ordered Mg₀.₈Zn₀.₂O (Immm), -1% (010) biaxial strain by DD-PBE0 => computed electronic band gap 6.41 eV
Nb-In compound Nb₁₃In₃ (Amm2) by DFT-r2SCAN => computed electronic band gap 0.00 eV
cobalt manganese niobium oxide Co₃Mn₃Nb₂O₁₆ (P1) by DFT-HSE06 => computed electronic band gap 2.57 eV
Ca-Rh-Bi compound Ca₄RhBi (C2/c) by DFT-r2SCAN => computed electronic band gap 0.00 eV
chromium chloride CrCl₃ (C2/m) by DFT-HSE06 => computed electronic band gap 4.01 eV [measured: optical gap 3.1 eV (monoclinic layered, optical transmission)]
As4 Bi3 Sb1 Se4 (Cm) by r²SCAN+D3(BJ) => computed electronic band gap 0.00 eV
titanium vanadium germanide TiVGe (P6̄2m) by revTPSS => computed electronic band gap 0.00 eV
Ag1 Cu2 Sb1 Te4 (I4̄2m) by DFT-HSE06 => computed electronic band gap 0.00 eV